DFT results

Al2Pd3 [#139] was studied in HSE, where its density of states within about 0.2 eV of the Fermi level equals 0.262 states/eV per atom.
Within GGA-PBEsol, L10 PtCo (-2.4% uniaxial deformation along [110]) is found to have a density of states within about 0.2 eV of the Fermi level of 1.064 states/eV per atom, a mean Fermi velocity of 4.047 10⁵ m/s, a spin polarisation near the Fermi level of -60.46 %, a largest spin moment on one atom of 1.857 μB, an energy relative to the unstrained cell of 5.377 meV/atom and a uniaxial stress, positive in tension of -5.455 GPa. When PtCo (P4/mmm) is measured, the ordered moment is 1.7 μB (for Co, on a powder).
Cu3CS4 [I-42m] (-1% uniaxial strain along [001]) was studied in LDA (remark: doubtful: the average over energy may be far from the value at the Fermi level itself, and can even change the other way), where its density of states within about 0.2 eV of the Fermi level equals 0.632 states/eV per atom.
CdSnS2 [P4/mmm] was studied in optB88-vdW, where its density of states within about 0.2 eV of the Fermi level equals 0.177 states/eV per atom and its mean Fermi velocity equals 6.629 10⁵ m/s.
Al3Cr4Ta [#123] was studied in HSE, where its density of states within about 0.2 eV of the Fermi level equals 0.266 states/eV per atom, its spin polarisation near the Fermi level equals -36.92 % and its largest spin moment on one atom equals 3.260 μB.
Within r²SCAN, MoZrN2 [#123] is found to have a density of states within about 0.2 eV of the Fermi level of 0.615 states/eV per atom.
Nb2MoZn [P4/mmm] was studied in LDA, where its density of states within about 0.2 eV of the Fermi level equals 0.513 states/eV per atom and its mean Fermi velocity equals 4.158 10⁵ m/s.
NiTa [#62] was studied in BEEF-vdW, where its density of states within about 0.2 eV of the Fermi level equals 0.885 states/eV per atom.
Within LDA, VZrTiS6 [#156] is found to have a density of states within about 0.2 eV of the Fermi level of 0.289 states/eV per atom, a spin polarisation near the Fermi level of 46.77 % and a largest spin moment on one atom of 0.977 μB.
CoB (cobalt monoboride) [#62] was studied in TPSS, where its density of states within about 0.2 eV of the Fermi level equals 0.203 states/eV per atom and its energy relative to the Cmcm structure equals -24.39 meV/atom.
CuNi2Zr2 [#15] was studied in HSE, where its density of states within about 0.2 eV of the Fermi level equals 0.489 states/eV per atom.
Au3PO6 [#65] was studied in MS-B86bl (remark: doubtful), where its density of states within about 0.2 eV of the Fermi level equals 0.267 states/eV per atom.